Computed values

Within DFT (r2SCAN), a neutral Ta vacancy in Li₂TaNbO₆ [#146] (tantalum chemical potential at its upper limit) is found to have a formation enthalpy of 14.60 eV.

Within M06-HF, ε-InSe (under uniaxial strain of -2% in the [0001] direction) is found to have a computed band gap of 5.72 eV. As measured, unstrained InSe (P-6m2) has a band gap of 1.31 eV (4 K, near-band-edge photoluminescence peak).

TiMoCN [#123] was studied in optB88-vdW, where its frequency of the lowest Γ-point optical mode (negative values denote imaginary frequencies) equals 184.8 1/cm.

Sr₃Mg₂Cu₂Sb₄ [#164] was studied in r2SCAN+rVV10 shifted to the HSE06 gap, where its static refractive index n(0) equals 3.15, its high-frequency dielectric constant equals 9.92, its refractive index at a wavelength of 589 nm equals 3.91, its long-wavelength Δn equals 0.227, its Δn(589 nm) equals 0.406 and its threshold energy for direct absorption of 1 per micrometer equals 1.71 eV.

HfNi₅ [#65] was studied in DFT (r2SCAN), where its frequency of the lowest Γ-point optical mode (negative values denote imaginary frequencies) equals 129.0 1/cm.

Within DFT (r2SCAN), Pd₄GaBi [#53] is found to have a reflectivity (450 nm) of 54 %, a reflectivity (550 nm) of 58 %, a reflectivity (633 nm) of 59 % and a reflectivity (650 nm) of 60 %.

Electron carriers in Na₇Al₃O₈ [#2] was studied in HSE06 + spin-orbit coupling, where its S at carrier concentration 1e+18 cm⁻³ and T = 900 K equals -531 μV/K, its S at carrier concentration 1e+19 cm⁻³ and T = 900 K equals -334 μV/K and its S at carrier concentration 1e+20 cm⁻³ and T = 900 K equals -153 μV/K.

cubic CaF₂ (-1.5% biaxial strain parallel to (110)) was studied in HSE06+BSE, where its Eb (lowest direct exciton) equals 1.308 eV, its lowest dipole-allowed exciton energy equals 8.334 eV and its refractive index n at 589 nm with electron-hole interaction equals 1.573. Measurements on unstrained CaF2 (Fm-3m) find an exciton binding energy of 1 eV (single crystal, from exciton peak to conduction band bottom, spectra accuracy about 0.6 eV, X-ray emission/quantum yield spectra). Measurements on unstrained CaF2 (fluorite, Fm-3m) find a refractive index of 1.43 (at 1000 nm).

Within HSE06 + spin-orbit coupling, valence-band holes in Ca₃VN₃ [#63] is found to have a S at carrier concentration 1e+18 cm⁻³ and T = 600 K of 778 μV/K, a S at carrier concentration 1e+19 cm⁻³ and T = 600 K of 580 μV/K, a S at carrier concentration 1e+20 cm⁻³ and T = 600 K of 381 μV/K and a S at carrier concentration 1e+21 cm⁻³ and T = 600 K of 176 μV/K.

monoclinic YTaO₄(001) on a hexagonal ZnO(112̄0) substrate was studied in r2SCAN+rVV10, where its work of separation (WoS) equals 2.05 J/m2, its shortest film–substrate distance equals 1.93 Å and its interfacial dipole equals 1.04 eV.

CdGaSbTe [#160] was studied in HSE06 + spin-orbit coupling, where its S (undoped, 300 K) equals -457 μV/K, its S (undoped, 600 K) equals -272 μV/K and its S (undoped, 900 K) equals -195 μV/K.

Within DFT (LDA), ordered Hg₀.₂₅Cd₀.₇₅Te [#121] is found to have a heat of formation of -0.31 eV per atom.

USbBi [#129] (+1.2% biaxial strain parallel to (001)) was studied in LDA+SOC, where its density of states within about 0.4 eV of the Fermi energy equals 1.769 states/eV per atom, its highest spin magnetic moment among all atomic sites equals 1.469 μ_B and its maximum magnitude of the site-projected orbital moment equals 2.818 μ_B.

BaRhRuO₆ [#149] (600 K) was studied in DFT (r2SCAN), where its median group velocity vg of the heat carriers in the most thermally resistive direction equals 1.7 km/s and its median τ of heat-carrying phonons along the direction of lowest κ equals 4.9 ps.

Within DFT (r2SCAN), TiAl [#63] is found to have an abs(CQ) for Al of 7.35 MHz and a maximum aluminum nuclear quadrupole resonance (NQR) frequency of 2.20 MHz.

Within r2SCAN+D3(BJ), a free-standing 2D crystal of HfZrS₂Se₂ [#11] (thickness of 4 layers) is found to have a cleavage energy of 0.35 J/m2.

Within DFT (r2SCAN), RbSe₂IO₈ [#12] is found to have an energy above hull (E_hull) of 30 meV/atom, an atomization energy per atom of 3.25 eV per atom, a crystallographic density Dx of 4.09 g/cm³ and a formation energy with SOC of -0.764 eV per atom.

Within DFT (r2SCAN), Y₃Pd₄Sn [#6] is found to have an Y 4d PDOS at EF (states/eV/Y atom) of 0.73, a Pd 4d PDOS at EF (states/eV/Pd atom) of 0.14, a Sn 5s PDOS at EF (states/eV/Sn atom) of 0.050 and a Sn 5p PDOS at EF (states/eV/Sn atom) of 0.51.

Within r2SCAN with HSE06 band edges, Tm on Cd's site in CdZnGe2P4 [I-4] is found to have a non-4f unpaired-electron count for net charge +1 of 0.00 and a non-4f unpaired-electron count for net charge 0 of 1.

PNO [I212121] (+0.8% uniaxial strain along [100]) was studied in HSE06+BSE, where its Eb (lowest direct exciton) equals 0.998 eV, its lowest dipole-allowed exciton energy equals 6.225 eV and its refractive index n at 589 nm with electron-hole interaction equals 1.855.

antiperovskite Yb3SnO [Pm-3m] was studied in DFT (r2SCAN), where its Yb 5d PDOS at EF (states/eV/Yb atom) equals 0.044, its Yb 4f PDOS at EF (states/eV/Yb atom) equals 0.59, its Sn 5s PDOS at EF (states/eV/Sn atom) equals 0.001, its Sn 5p PDOS at EF (states/eV/Sn atom) equals 0.019 and its O 2p PDOS at EF (states/eV/O atom) equals 0.013.

Within DFT (r2SCAN), amorphous FeMoB (atomic ratio Fe:Mo:B = 70:12:18) (remark: a learned potential made the glass; this method failed its lab check) is found to have a lattice thermal conductivity κL at room temperature of 0.86 W/m-K.

KLiCdO2 [C2/m] was studied in r2SCAN+rVV10 (remark: doubtful), where its hole effective mass mh* harmonically averaged over directions equals 2.302 m_0.

Ba₅Pt₂Au₂ [#64] was studied in DFT (r2SCAN), where its Ba 5d PDOS at EF (states/eV/Ba atom) equals 0.54, its Pt 5d PDOS at EF (states/eV/Pt atom) equals 0.080 and its Au 5d PDOS at EF (states/eV/Au atom) equals 0.021.

AgHgF₃ [#161] was studied in r2SCAN shifted to the HSE06 gap, where its computed blueshift of the absorption onset from the bandgap equals 0.37 eV, its threshold energy for direct absorption of 10 per micrometer equals 4.08 eV, its direct optical absorption coefficient α at λ = 589 nm equals 2.6 per μm and its ideal solar cell efficiency η (thickness L = 0.5 μm, direct absorption) equals 20.5 %.

CrPN3 [Amm2] was studied in DFT (r2SCAN), where its mean Cr Bader volume equals 8.3 Å^3, its mean P Bader volume equals 3.5 Å^3 and its mean N Bader volume equals 15.5 Å^3.

USn2S4 [Pbam] was studied in r2SCAN+rVV10, where its c-axis hole effective mass equals 0.97 m_0.

C7H13Cl2N3OPt [P-1] was studied in r2SCAN+rVV10, where its E_coh with spin-orbit coupling equals 4.39 eV per atom.

Within DFT (PBEsol), MgCd₄S₂Se₃ [#160] is found to have a frequency of the lowest Γ-point optical mode (negative values denote imaginary frequencies) of 24.84 1/cm.

Within DFT (r2SCAN), Ca₇Ge₆ [#62] is found to have a heat of formation of -0.73 eV per atom.

TbEr₂YN₄ [#10] was studied in DFT (r2SCAN) (remark: 4f levels left out), where its energy above hull (E_hull) equals 5 meV/atom and its crystallographic density Dx equals 9.21 g/cm³.

TiRh5 [Cmmm] was studied in DFT (r2SCAN), where its frequency of the lowest Γ-point optical mode (negative values denote imaginary frequencies) equals 134.9 1/cm.